Calculated properties

Sc3Rh4Al [R-3m] was studied in r2SCAN meta-GGA, where its bare intraband plasma frequency ħω_p equals 2.66 eV, its smallest principal Drude plasma energy ħω_p equals 2.61 eV, its position of the lowest plasmon resonance equals 12.80 eV, its negative of the ratio of the real to the imaginary part of the permittivity at 633 nm equals 0.31, its solar absorptance of an opaque sample equals 42 % and its visible light transmittance of a 10 nm film equals 40 %.
Hf2Pt2InSb [I-42d] was studied in r²SCAN + spin-orbit coupling (remark: The undoped crystal's own electrons and holes change the coefficient by 10 μV/K or more up to 10¹⁸ per cm³ at 900 K, and the second set's often at heavier doping and lower temperature too. Those values hang on the gap, and on giving electrons and holes the same relaxation time. HSE06 gives these bands a gap of 1.10 eV), where its intrinsic carrier conc. (T = 600 K) equals 2.1e+16 cm^-3 and its intrinsic carrier conc. (T = 900 K) equals 8e+17 cm^-3.
Within rev-vdW-DF2, CN6O [Pnma] (+1.5% biaxial strain in the (001) plane) (remark: doubtful) is found to have an electron effective mass m* of 3.29 m_0.
Within OFR2, Sc2RuCo [P4/mmm] is found to have a calculated E_gap of 0.0 eV.
Within DFT (PBEsol), Li12Ca2La2Te3 [P4/nmm] is found to have a density of 2.85 g cm⁻³, an energy relative to the most stable decomposition products of 24 meV atom⁻¹ and a density of states at the Fermi energy of 0.48 per eV per atom.
Sr(BF4)2 [P-4n2] was studied in G0W0 with spin-orbit coupling, where its calculated E_gap equals 13.7 eV.
RaF2 [Fm-3m] was studied in PBE0, where its volume per atom equals 22 Å^3/atom. When it is measured, the volume is 21.52 Å³/atom (diffraction).
The (001) surface of Y4SnTe3 [I4/mmm] (outermost layer Y2SnTe, subsurface Y) was studied in r²SCAN+rVV10, where its work function equals 3.5 eV.
Within r2SCAN meta-GGA, Ba2TbReO6 [Fm-3m] is found to have a minimum Re–O interatomic distance of 1.96 Å, a minimum Tb–O interatomic distance of 2.24 Å and a minimum Ba–O interatomic distance of 2.97 Å.
Sr2PdPt [P4/mmm] was studied in r2SCAN meta-GGA, where its ωp equals 2.90 eV, its r.m.s. Fermi speed equals 5.69 ×10⁵ m/s, its λ × ρ0 equals 38.0 ×10⁻¹⁶ Ω m², its minimum plasma frequency equals 2.64 eV, its maximum plasma energy ħω_p equals 3.36 eV and its electrical resistivity times electron mean free path (ρ·λ) for transport along the best axis equals 34.6 ×10⁻¹⁶ Ω m².
KGaO2 [I-42d] was studied in DFT-LDA, where its lowest ω_opt(Γ) (< 0 if imaginary) equals 118.8 cm-1.
Within HSE06 hybrid DFT, CdTiAl2 [P4/mmm] is found to have a volume per atom of 17 Å^3/atom.
A neutral vacant Te site in Cs3TaTe4 [Pnma] was studied in r²SCAN+rVV10, where its vacancy-induced change in total magnetic moment equals 0.00 Bohr magnetons.
Within r2SCAN meta-GGA, MgPd14Zn [P4/mmm] is found to have an absorption cross section per particle volume (C_abs/V) for a small sphere immersed in water, 400 to 700 nm of 17 μm²/μm³ and an absorption cross section per particle volume (C_abs/V) for a small sphere immersed in water, 700 to 1350 nm of 3.2 μm²/μm³.
Within r²SCAN+rVV10 with HSE06 band edges, I4/mmm TiH2(101) on P-421m AgYTe2(101) (remark: this method failed a lab check: a barrier's change between two metals on one substrate) is found to have a Schottky barrier height for electrons of 0.463 eV and a Schottky barrier height for holes of 0.974 eV.
Within HSE06 hybrid DFT, C on N's site in wurtzite AlN [P63mc] (remark: C_N(+5) may not be converged) is found to have a magnetic moment (q = +5) of 0 Bohr magnetons.
MnSiON [Pca2_1] was studied in r2SCAN meta-GGA (remark: has imaginary modes), where its lowest phonon frequency ω_min (imaginary shown as negative) equals -167 cm-1.
Within r2SCAN meta-GGA, Rb2NaInH6 [Fm-3m] is found to have a volume per atom of 16 Å^3/atom.
The (001) surface of HfMoN [P4/nmm] was studied in r2SCAN meta-GGA, where its surface energy σ equals 1.6 J m-2.
HfTiZn6 [P4/mmm] was studied in r2SCAN meta-GGA (remark: metallic, and in good metals electrons carry most of the heat), where its Pugh ratio (K/G) equals 2.56, its speed of sound (longitudinal) equals 4.48 km/s, its transverse elastic wave velocity vt equals 2.27 km/s, its Debye-averaged speed of sound equals 2.55 km/s, its Debye temp. equals 305 K and its κL,min equals 0.81 W/m·K.
Within r²SCAN+U, Sr6YMn(BO3)6 [P-1] is found to have an rms vibrational amplitude of strontium along a single axis at T = 0 K of 0.041 Å, an rms vibrational amplitude of yttrium along a single axis at T = 0 K of 0.037 Å, an rms vibrational amplitude of manganese along a single axis at T = 0 K of 0.038 Å, an rms vibrational amplitude of boron along a single axis at T = 0 K of 0.053 Å and an rms vibrational amplitude of oxygen along a single axis at T = 0 K of 0.060 Å.
GdYAg2O4 [P-3m1] was studied in r2SCAN meta-GGA, where its yttrium 4d occupation number per atom equals 1.2, its centroid of the occupied Y 4d PDOS (E_VBM = 0) equals -2.76 eV, its oxygen 2p occupation number per atom equals 5.0 and its centroid of the occupied O 2p PDOS (E_VBM = 0) equals -2.37 eV.
Within DFT (PBEsol), Ce2Ru2Al [Cmce] is found to have a formation energy of -0.4 eV per atom.
A neutral O interstitial in BaPtSnGe2 [I4mm] (25-atom cell) was studied in HSE06 hybrid DFT, where its mean density of states in a window of roughly ±0.4 eV centred on EF equals 0.301 states/eV per atom.